The (010) face of KAuO2 (potassium aurate) (Pmmm) (terminated by a half layer of K, with AuO2 beneath, from the bulk band edges) was studied in HSE, where its surface ionization energy equals 3.8 eV.
CsKF3 (P21/m) was studied in r²SCAN, where its CBM effective mass equals 47.00 m_e.
CuAu(101)/zircon-structured ZrSiO4(101) was studied in r2SCAN+rVV10, where its interlayer distance at the interface equals 2.28 angstrom.
Within r2SCAN+D3(BJ), Cs3WO3F3 (R3) (remark: without LO-TO splitting) is found to have a highest Γ-point phonon frequency of 917 1/cm.
GaAs (gallium arsenide) (P42/mnm) was studied in evGW0@r2SCAN, where its calculated minimum vertical band gap equals 1.586 eV. Measurements on GaAs (sphalerite, F-43m) find a band gap of 1.43 eV (at Γ).
Within PET-OMAD-S (machine-learned potential), HfSiGe2O8 (Cmmm) is found to have a wavenumber of the lowest-lying optical phonon at the Brillouin zone centre (negative if imaginary) of 39.20 1/cm.
YNi2 (Fd-3m) was studied in GGA-PBEsol, where its density equals 7.761 g/cm³, its mean distance to the closest neighbouring atom equals 2.643 angstrom, its cell parameter a equals 7.068 angstrom and its ⟨d⟩ from the Y site to its 16 NNs equals 2.963 angstrom. In the lab, it shows a = 7.154 Å (diffraction).
Si on Al's site next to Si on Al's site in θ-Al2O3 (C2/m) was studied in HSE, where its net spin moment at charge +2 equals 0 Bohr magnetons, its net spin moment at charge 0 equals 0 Bohr magnetons and its net spin moment at charge -2 equals 0 Bohr magnetons.